Simulation summary

DFT (r2SCAN) gives IrBe2 (No. 63) a density of 11.58 g/cm³, an E_hull (compound itself excluded from the hull) of -63 meV per atom, an E_coh per atom of 5.52 eV per atom and a DOS at the Fermi level of 0.18 per eV per atom. r2SCAN+rVV10 gives PtBr2 (platinum dibromide) (No. 12) a net magnetization of 0.00 μB per atom. DFT (r2SCAN) predicts that LaMgAgZn (No. 216) has a density of 6.12 g/cm³, an E_hull (compound itself excluded from the hull) of 5 meV per atom, an E_coh per atom of 2.80 eV per atom and a DOS at the Fermi level of 0.48 per eV per atom. DFT-PBEsol predicts that wurtzite InN (P63mc) (at 1.5 GPa) has a C44 of 47.32 GPa, a Poisson's ratio (Voigt–Reuss–Hill average) of 0.333, a polycrystalline P-wave velocity of 5.527 km/s, a vt (polycrystal) of 2.767 km/s and a ΘD (elastic) of 371.9 K. Experimentally, InN (P63mc) has a C44 of 55 GPa (film, grazing-incidence inelastic x-ray scattering). Experimentally, InN (P63mc) at ambient pressure has a Debye temperature of 660 K (298 K). DFT (r2SCAN) gives TaNbMo2 (No. 225) a density of states within about 0.2 eV of the Fermi energy of 0.583 states/eV per atom, a ⟨vF⟩ of 7.974 10⁵ m/s, a Voigt–Reuss–Hill shear modulus of 78.66 GPa, a polycrystalline Young's modulus (Hill) of 212.1 GPa, a C11 of 392.6 GPa and a C12 of 153.1 GPa. HSE06@PBE predicts that the AuAlAsBr(010) surface (No. 9) (d_slab = 22.8 Å) has a surface ionization potential of 5.56 eV. the Bethe-Salpeter equation (on r2SCAN's bands) gives Rb2LiYF6 (No. 225) (gap: HSE06) a lowest singlet exciton binding energy from the Bethe–Salpeter equation of 2.242 eV, an E(first bright exciton) − E(S1) of 169 meV, a total oscillator strength density of the lowest-lying bright exciton of 0.68 per nm³, an oscillator strength of the first bright exciton along its strongest polarization direction of 0.7 per nm³ and a singlet–triplet exchange splitting of the lowest exciton of 321.3 meV. hybrid DFT (HSE06) gives Zn2PtTe2I4 (No. 164) a theoretical bandgap energy of 0.89 eV. r2SCAN+U predicts that CoCrO2(OH)2 (No. 43) has a transport spin polarization for the optimal current direction of 0.0 %, a maximum altermagnetic spin splitting of 0.00 eV, a mean altermagnetic spin-splitting energy ⟨ΔE⟩ of 0.000 eV and an energy gain of the most stable altermagnetic configuration over the lowest non-altermagnetic one of -18.9 meV per magnetic atom. r2SCAN+rVV10 gives CmBr3 (Cmcm) a density of 6.92 g/cm³, an E_hull (compound itself excluded from the hull) of -237 meV per atom and an E_coh per atom of 4.20 eV per atom. r2SCAN+rVV10 gives NbBr5 (niobium pentabromide) (No. 2) a theoretical Eg^dir of 1.83 eV. DFT (r2SCAN) gives LaInGe (No. 194) a ΔHf of -0.66 eV per atom. r2SCAN+rVV10 predicts that GaThI (No. 164) has a net magnetization of 0.00 μB per atom. PBE+D3(BJ) gives a 2D sheet of SbGaSe2Te (No. 160) (1 layer thick) a cleaving energy of 0.47 J/m2. DFT-PBE gives LuTaO4 (lutetium tantalate) (No. 125) an average volume per atom of 11.1 Å3/atom. In experiments on LuTaO4 (P2/c), the volume is 11.92 Å³/atom (diffraction). DFT-PBEsol gives BeZnSe2 (No. 160) (+1.5% (0001) biaxial strain) a theoretical smallest direct gap of 2.195 eV.